Ba3Pd4Sn2 (space group C2/m) by r2SCAN (remark: metallic, and in good metals electrons carry most of the heat) → ratio of bulk modulus to shear modulus 2.99, longitudinal speed of sound 3.28 km/s, shear wave velocity 1.58 km/s, Debye velocity 1.77 km/s, characteristic Debye temperature Θ 175 K, minimum phonon thermal conductivity 0.40 W/m-K
Ni5O8 (100) (space group C2/m), slab thickness = 4.5 Å by HSE06 (remark: not the ground state) → largest atomic spin magnetic moment 1.595 Bohr magnetons
Ba3Ag5 (space group Cmcm) by r2SCAN → volume per atom 31.5 Å3/atom
Sr3V1.5P0.5O8 (space group R-3m), configurationally random alloy by r2SCAN → volume per atom 13.7 Å3/atom
ZnAgCu (space group P3m1) by HSE06 → formation enthalpy 0.01 eV atom⁻¹
Sr2Ge (space group Fm-3m) by SCAN → volume per atom 37.1 Å3/atom; vs measured: Sr2Ge (Pnma): volume = 33.67 Å³/atom (diffraction)
Ca2CuGa (space group P21/m) by r2SCAN → N_3d(EF) of Ca in states/(eV·Ca atom) 0.39, N_3d(EF) of Cu in states/(eV·Cu atom) 0.079, N_4s(EF) of Ga in states/(eV·Ga atom) 0.028, N_4p(EF) of Ga in states/(eV·Ga atom) 0.70
ordered Ba0.2Sr0.8Te (space group I4/mmm) by r2SCAN+rVV10 → elastic shear modulus 22.0 GPa, tensile modulus 54.6 GPa, Poisson ratio (ν) 0.24, ρ 4.87 g/cm^3, bulk modulus of elasticity 35.5 GPa, universal anisotropy 1.1
SrAl4S7 (space group Pmn2_1) by r2SCAN → E above hull 42 meV/atom, cohesive energy (E_coh) 4.54 eV atom⁻¹, ρ 2.51 g/cm^3
TcIn (space group I4/mmm) by r2SCAN+rVV10 → elastic shear modulus 59 GPa, tensile modulus 154 GPa
KSrZnF6 (space group Imma) by r2SCAN → Sr NQCC (absolute value) 54.1 MHz, highest Sr NQR frequency 9.01 MHz, EFG Vzz (Zn) -8.06 ×10²¹ V/m², EFG asymmetry (Zn) 0.01, Zn NQCC (absolute value) 23.8 MHz, highest Zn NQR frequency 7.13 MHz
Tl-1212 TlSr2YCu2O7 by r2SCAN → volume per atom 13.2 Å3/atom
Pt3Rh (space group Pm-3m), at 2 GPa by MS0 → volume per atom 14.3 Å3/atom
β-Al1.25In0.5Ga0.25O3/β-Ga2O3 on β-Ga2O3(−201) by a dielectric-dependent hybrid + spin-orbit coupling (remark: this method failed a lab check: barrier for holes) → valence band offset Ev(β-Al1.25In0.5Ga0.25O3) − Ev(β-Ga2O3) 0.088 eV
ScHf2Pd2 (space group P4/mbm) by r2SCAN → perceptual lightness L* 81, colour parameter a* -3, colour coordinate b* 14, metric chroma C*ab 14
TaAl (space group Cmmm) by r2SCAN → perceptual lightness L* 81, colour parameter a* 0.00, colour coordinate b* 8, metric chroma C*ab 8
C6H9FO4 (space group P2_12_12_1) by GW (G0W0 from r2SCAN) → calculated direct band gap 8.011 eV
SrIn2P2 (space group P2_1/m) by r2SCAN+rVV10 → m*h (8° off [10−1]) 0.41 m_0, m*h (23° off [101]) 1.0 m_0, hole effective mass along b 1.1 m_0
Ni3Sb2S2 (space group C2/m) by r2SCAN → volume per atom 17.4 Å3/atom
ordered Mg0.25Hg0.75Te (space group I-42m) by r2SCAN+rVV10 → volume per atom 34.4 Å3/atom
LuVO3 perovskite (100), slab thickness = 8.3 Å by PBEsol (remark: doubtful: the result may have an error that comes from the set-up or the analysis) → largest atomic spin magnetic moment 1.511 Bohr magnetons
amorphous As32Ge24Te44 by r2SCAN+rVV10 (remark: a learned potential made the glass) → mass density 5.25 g/cm^3
TlCu3Co4O12 (space group Im-3) by r2SCAN+U → E above hull 79 meV/atom, ρ 7.62 g/cm^3, formation energy per atom including spin-orbit coupling -0.879 eV atom⁻¹
AlPS4 (aluminum thiophosphate) (space group I-4), -2% (001) biaxial strain by PBEsol → strain energy per atom 1.143 meV/atom, mean in-plane normal stress in the tension-positive convention -0.413 GPa